Simulation summary

PtPdIn in C2/m, #12
functional: PET-OMAD-S (machine-learned potential)
shear modulus (Hill average): 50.37 GPa
Young's modulus (Hill average): 137.3 GPa
Poisson's ratio (Hill average): 0.363
longitudinal speed of sound in a polycrystal: 4.068 km/s
transverse speed of sound in a polycrystal: 1.886 km/s
elastic Debye temperature: 249.6 K

Ni₂Rh₆Pt in C2/m, #12
functional: r²SCAN with spin–orbit coupling
magnetic anisotropy constant: 2.76 MJ/m³
magnetic anisotropy energy: 1.0 meV per magnetic atom
magnetic anisotropy field: 17 T
magnetic hardness parameter: 4.55
bound on the energy product: 33 kJ/m³
spin magnetisation: 0.41 T

FeVO₄ in F222, #22, on the lattice of FeNbO4
functional: DFT-PBEsol
density of states within about 0.4 eV of the Fermi level: 0.275 states/eV per atom
highest zone-centre vibration of the computed cell: 676.4 cm⁻¹
largest spin moment on one atom: 3.627 μB
lab value: unstrained FeVO4 (P-1): ordered moment = 4.51 μB (for Fe, the largest of three sites, along the ellipse's major axis, at 2 K, by neutron diffraction)

CrZn₃P₄ in Pca2₁, #29
functional: r²SCAN+rVV10
net moment: 0.00 μB/atom

Rb₂Cu₂ScS₄ in C2/m, #12
functional: DFT-r2SCAN
plasma frequency: 1.70 eV
rms Fermi velocity: 2.77 ×10⁵ m/s
resistivity times mean free path: 48.6 ×10⁻¹⁶ Ω m²
lowest plasma frequency: 0.20 eV
highest plasma frequency: 2.39 eV
resistivity times mean free path along best axis: 26.5 ×10⁻¹⁶ Ω m²

Al2AsP in I-42d
functional: DFT-r2SCAN
hole Frohlich coupling: 0.374
hole polaron binding: 21 meV
hole polaron mass: 0.63 m_e
mean longitudinal polar phonon: 56 meV

La₆Co₂Sb in Immm, #71
functional: DFT-r2SCAN
mean Bader basin volume (La): 29.2 Å³
mean Bader basin volume (Co): 22.8 Å³
mean Bader basin volume (Sb): 45.2 Å³

MgHfCuZn in F4̄3m, #216, neutral Zn-on-Mg antisite (Zn_{Mg}), 32-atom cell
functional: mBEEF
density of states within about 0.4 eV of the Fermi level: 0.348 states/eV per atom

B₃AsP₂ in P3m1, #156, (101̄0)-oriented surface
functional: r²SCAN+rVV10
surface energy: 1.61 J/m2

RhSnS in P21/c, at 300 K
functional: DFT-r2SCAN
lattice thermal conductivity within one 100 nm grain (a): 6.2 W/(m K)
lattice thermal conductivity within one 100 nm grain (b): 6.5 W/(m K)
lattice thermal conductivity within one 100 nm grain (c): 6.2 W/(m K)

TiSn in Pnma
functional: DFT-r2SCAN
bulk modulus: 102 GPa

Sn4HgSe2Te3 in R3m
functional: DFT-r2SCAN
density of states within about 0.2 eV of the Fermi level: 0.134 states/eV per atom